Sb on Al's site in amorphous LaAlO3 (mean over sites) was studied in HSE06 (remark: this method failed its lab check; a learned potential made the glass), where its (2+/0) CTL above the VBM equals 2.40 eV and its (2+/0) CTL below the CBM equals 2.87 eV. Within SCAN, cubic K2CaPbI6 (No. 225) is found to have a ΔHf of -1.5 eV/atom. In experiments on AgGaO2 (3-layer polytype, R-3m), the band gap is 2.5 eV (powder, diffuse reflectance). In experiments on AgGaO2 (β, cristobalite structure, Pna21), the band gap is 2.18 eV. 2H-AgGaO2 was studied in HSE06, where its calculated direct band gap equals 3.47 eV and its calculated band gap with SOC equals 2.08 eV. monoclinic PtInGa3 (No. 11) was studied in r²SCAN, where its N_5d(EF) of Pt in states/(eV·Pt atom) equals 0.16, its N_5s(EF) of In in states/(eV·In atom) equals 0.093, its N_5p(EF) of In in states/(eV·In atom) equals 0.24, its N_4s(EF) of Ga in states/(eV·Ga atom) equals 0.086 and its N_4p(EF) of Ga in states/(eV·Ga atom) equals 0.18. Within r2SCAN+rVV10, SbHCl6 (P-1) is found to have an energy above the convex hull of 19 meV atom⁻¹, an energy of cohesion of 2.45 eV/atom, a density of 2.86 g/cm3 and a ΔEf with SOC of -0.816 eV/atom. Interstitial Ge in Bi2GeO5 (Cmc21) was studied in r2SCAN with HSE06 band edges (remark: further charges may be stable), where its (4+/3+) CTL above the VBM equals 2.37 eV and its (4+/3+) CTL below the CBM equals 1.39 eV. Within r²SCAN, monoclinic CaMgAg (No. 12) is found to have an unscreened free-electron (Drude) plasma energy of 5.18 eV, a lowest principal unscreened plasma frequency of 4.36 eV, a lowest-energy plasmon of 8.79 eV, a −ε′/ε″ (633 nm) of 1.7, an opaque-surface solar absorptance α_sol of 20 % and a visible transmittance T_vis at a film thickness of 10 nm of 43 %. IrSi (P213) was studied in r²SCAN, where its B0 equals 271 GPa. Within r²SCAN, tetragonal ordered Y2Mg0.5Zn0.5 (No. 123) is found to have a maximum sphere-projected spin moment of 0.30 μ_B. cubic Co25Ni4 (No. 217) was studied in r²SCAN, where its number of electrons in occupied 3d states per Co atom equals 7.8, its centroid of the occupied Co 3d PDOS (EF = 0) equals -2.95 eV, its number of electrons in occupied 3d states per Ni atom equals 8.8 and its centroid of the occupied Ni 3d PDOS (EF = 0) equals -2.10 eV. Within r2SCAN+rVV10, K4HBrCl2 (P2/m) is found to have a number of electrons in occupied 3p states per K atom of 6.0, a VBM-referenced center of mass of the occupied K 3p partial DOS of -12.95 eV, a number of electrons in occupied 1s states per H atom of 1.6, a VBM-referenced center of mass of the occupied H 1s partial DOS of -0.16 eV, a number of electrons in occupied 4p states per Br atom of 5.8 and a VBM-referenced center of mass of the occupied Br 4p partial DOS of -2.22 eV. Within PBEsol+SOC, Pt4CoAl5 (P4/mmm) (+4.5% shear strain between [001] and [100]) is found to have a density of states within about 0.2 eV of the Fermi energy of 0.388 states/eV per atom, a largest atomic spin magnetic moment of 0.658 μ_B and a largest single-atom μ_orb (magnitude) of 0.028 μ_B.